| Crystal | Space group | Case | Theory | Remark | ω<sub>max</sub>(Γ) [1/cm] | observed |
|---|---|---|---|---|---|---|
| Ta2Ti3Ge | R-3m | - | MACE-MPA-0 (machine-learned potential) | without LO-TO splitting | 289 | - |
| MgZn<sub>2</sub>SeTe<sub>2</sub> | Immm, no. 71 | - | SevenNet-0 (machine-learned potential) | without LO-TO splitting | 205 | - |
| BaTiN₂ | P4/nmm, tetragonal | - | hybrid DFT (HSE06) | without LO-TO splitting | 829 | - |
| HfZr<sub>2</sub>Ni<sub>4</sub>Bi<sub>2</sub>Sb<sub>2</sub> | I-42m, no. 121 | - | DFT (r2SCAN) | without LO-TO splitting | 240 | - |
| Ag6TeF12 | R-3 | - | DFT (r2SCAN) | has imaginary modes; without LO-TO splitting | 421 | - |
| TaV<sub>2</sub> Laves phase | Fd-3m, no. 227 | biaxially strained by +1.6% in the (111) plane | PET-MAD-S 1.6 (machine-learned potential) | without LO-TO splitting | 308 | - |
| 8H-SiC | P6<sub>3</sub>mc, no. 186 | - | DFT (r2SCAN) | without LO-TO splitting | 964 | SiC (3-layer polytype, F-43m): highest zone-centre phonon 795 cm⁻¹ (Raman) |
| ordered ZnS<sub>0.6</sub>Te<sub>0.4</sub> | C2, no. 5 | +3% [010] uniaxial strain | DFT (r2SCAN) | without LO-TO splitting | 306 | - |